{"compound": "Ni8Ge", "space_group": "I4/mmm", "method": "r²SCAN", "remark": "metallic, and in good metals electrons carry most of the heat", "electronic thermal conductivity by Wiedemann Franz at 300 K (PBEsol) [W/(m K)]": 150, "bulk over shear modulus": 2.34, "longitudinal sound speed [km/s]": 5.97, "transverse sound speed [km/s]": 3.12, "mean sound speed [km/s]": 3.49, "Debye temperature [K]": 470, "minimum lattice thermal conductivity [W/(m K)]": 1.4}
{"compound": "cubic Ir7Zn", "space_group": "No. 225", "method": "r²SCAN", "remark": "metallic, and in good metals electrons carry most of the heat", "electronic thermal conductivity by Wiedemann Franz at 300 K [W/(m K)]": 73, "bulk over shear modulus": 1.90, "longitudinal sound speed [km/s]": 5.28, "transverse sound speed [km/s]": 2.93, "mean sound speed [km/s]": 3.27, "Debye temperature [K]": 402, "minimum lattice thermal conductivity [W/(m K)]": 1.1}
{"compound": "tetragonal CaYS2", "space_group": "No. 123", "method": "r²SCAN", "remark": "metallic, and in good metals electrons carry most of the heat", "electronic thermal conductivity by Wiedemann Franz at 300 K [W/(m K)]": 40, "bulk over shear modulus": 1.51, "longitudinal sound speed [km/s]": 6.44, "transverse sound speed [km/s]": 3.82, "mean sound speed [km/s]": 4.23, "Debye temperature [K]": 451, "minimum lattice thermal conductivity [W/(m K)]": 1.0}
{"compound": "La3Sn", "space_group": "Pm-3m", "method": "r²SCAN", "remark": "metallic, and in good metals electrons carry most of the heat", "electronic thermal conductivity by Wiedemann Franz at 300 K (PBEsol) [W/(m K)]": 9.3, "bulk over shear modulus": 1.65, "longitudinal sound speed [km/s]": 3.27, "transverse sound speed [km/s]": 1.89, "mean sound speed [km/s]": 2.10, "Debye temperature [K]": 197, "minimum lattice thermal conductivity [W/(m K)]": 0.39}
{"compound": "tetragonal BaRhPdGe2", "space_group": "No. 119", "method": "r²SCAN", "remark": "metallic, and in good metals electrons carry most of the heat", "electronic thermal conductivity by Wiedemann Franz at 300 K [W/(m K)]": 15, "bulk over shear modulus": 4.27, "longitudinal sound speed [km/s]": 3.25, "transverse sound speed [km/s]": 1.37, "mean sound speed [km/s]": 1.55, "Debye temperature [K]": 165, "minimum lattice thermal conductivity [W/(m K)]": 0.42}
{"compound": "orthorhombic Ca2GaSi", "space_group": "No. 38", "method": "r²SCAN", "remark": "metallic, and in good metals electrons carry most of the heat", "electronic thermal conductivity by Wiedemann Franz at 300 K [W/(m K)]": 20, "bulk over shear modulus": 1.26, "longitudinal sound speed [km/s]": 5.85, "transverse sound speed [km/s]": 3.63, "mean sound speed [km/s]": 4.00, "Debye temperature [K]": 408, "minimum lattice thermal conductivity [W/(m K)]": 0.85}
{"compound": "orthorhombic PdPtAuIn", "space_group": "No. 47", "method": "r²SCAN", "remark": "metallic, and in good metals electrons carry most of the heat", "electronic thermal conductivity by Wiedemann Franz at 300 K [W/(m K)]": 69, "bulk over shear modulus": 2.84, "longitudinal sound speed [km/s]": 4.08, "transverse sound speed [km/s]": 2.00, "mean sound speed [km/s]": 2.24, "Debye temperature [K]": 262, "minimum lattice thermal conductivity [W/(m K)]": 0.69}
{"compound": "ZrAl3-type Pd3In", "system": "for T = 300 K", "method": "r²SCAN", "remark": "metallic, and in good metals electrons carry most of the heat; the lattice part leaves out scattering by electrons, so may be too high", "electronic thermal conductivity by Wiedemann Franz at 300 K [W/(m K)]": 85, "lattice thermal conductivity (a) [W/(m K)]": 5.3, "lattice thermal conductivity (b) [W/(m K)]": 5.3, "lattice thermal conductivity (c) [W/(m K)]": 6.0}
{"compound": "monoclinic Ta2Al3", "space_group": "No. 12", "method": "r²SCAN", "remark": "metallic, and in good metals electrons carry most of the heat", "electronic thermal conductivity by Wiedemann Franz at 300 K [W/(m K)]": 29, "bulk over shear modulus": 1.61, "longitudinal sound speed [km/s]": 5.56, "transverse sound speed [km/s]": 3.24, "mean sound speed [km/s]": 3.59, "Debye temperature [K]": 421, "minimum lattice thermal conductivity [W/(m K)]": 1.0}
{"compound": "hexagonal SrPt2Zn3", "space_group": "No. 191", "method": "r²SCAN", "remark": "metallic, and in good metals electrons carry most of the heat", "electronic thermal conductivity by Wiedemann Franz at 300 K [W/(m K)]": 62, "bulk over shear modulus": 2.50, "longitudinal sound speed [km/s]": 3.97, "transverse sound speed [km/s]": 2.03, "mean sound speed [km/s]": 2.27, "Debye temperature [K]": 257, "minimum lattice thermal conductivity [W/(m K)]": 0.64}
{"compound": "TaRu7", "space_group": "P-6m2", "method": "r²SCAN", "remark": "metallic, and in good metals electrons carry most of the heat", "electronic thermal conductivity by Wiedemann Franz at 300 K [W/(m K)]": 31, "bulk over shear modulus": 1.93, "longitudinal sound speed [km/s]": 6.34, "transverse sound speed [km/s]": 3.51, "mean sound speed [km/s]": 3.91, "Debye temperature [K]": 483, "minimum lattice thermal conductivity [W/(m K)]": 1.3}
{"compound": "anticotunnite Mg2Si", "method": "r²SCAN", "remark": "metallic, and in good metals electrons carry most of the heat", "electronic thermal conductivity by Wiedemann Franz at 300 K [W/(m K)]": 12, "bulk over shear modulus": 1.90, "longitudinal sound speed [km/s]": 6.86, "transverse sound speed [km/s]": 3.82, "mean sound speed [km/s]": 4.25, "Debye temperature [K]": 470, "minimum lattice thermal conductivity [W/(m K)]": 1.1, "measured": "Mg2Si (Fm-3m): mean speed of sound 5.35 km/s (resonant ultrasound), Debye temperature 450 K"}